Simulation summary

Rb2Zn2OS2 (space group C2/m) was studied in hybrid DFT (HSE06), where its volume equals 22.4 Å³/atom.
Within DFT (PBEsol), Ti2V2N3 (space group C2/m) is found to have a volume of 10.0 Å³/atom.
YFe3Ni2 (space group P6/mmm) was studied in DFT (PBEsol), where its volume equals 13.5 Å³/atom.
EuInCl3 (space group Cmcm) was studied in r²SCAN+rVV10, where its volume equals 29.5 Å³/atom.
In the lab, CsAuSe (Cmcm) shows a volume of 35.34 Å³/atom (diffraction). Within r²SCAN+rVV10, CsAuSe (space group Cmcm) is found to have a volume of 34.9 Å³/atom.
Within r²SCAN+rVV10, HfZrNb2Se6Te2 (space group Pm) is found to have a volume of 24.8 Å³/atom.
Within r²SCAN+rVV10, HgRu15C64O64 (space group C2/m) is found to have a volume of 15.6 Å³/atom.
Experimentally, Ag3AsS4 (Pmn21) has a volume of 22.33 Å³/atom (diffraction). Ag3AsS4 (space group Pmn21) was studied in PET-MAD-S 1.6 (machine-learned potential), where its volume equals 22.3 Å³/atom.
BaPt2As (space group I-42d) (under an applied pressure of 1.5 GPa) was studied in DFT (r2SCAN), where its volume equals 27.1 Å³/atom.
Within DFT (PBEsol), In5AlGa2PAs7 (space group Pm) (ε_biax = -4.5% in the (100) plane) is found to have a volume of 24.4 Å³/atom.
NbTa2C2 (space group R-3m) was studied in DFT-LDA, where its volume equals 12.3 Å³/atom.
CaO2 (space group Immm) (ε_biax = -1.5% in the (100) plane) was studied in PET-OMat-S (machine-learned potential), where its volume equals 12.9 Å³/atom.
As measured, PbFBr (P4/nmm) has a volume of 22.10 Å³/atom (diffraction). Within r²SCAN+rVV10, PbFBr (space group Cmcm) is found to have a volume of 26.5 Å³/atom.
When InBr (Cmcm) is measured, the volume is 32.67 Å³/atom (diffraction). InBr (space group Cmcm) was studied in hybrid DFT (HSE06), where its volume equals 33.8 Å³/atom.
Experimentally, RbMnSb (P4/nmm) has a volume of 31.60 Å³/atom (diffraction). RbMnSb (space group P4/nmm) was studied in rev-vdW-DF2, where its volume equals 30.1 Å³/atom.
Within DFT (PBEsol), ScRhIn5 (space group P4/mmm) is found to have a volume of 21.3 Å³/atom.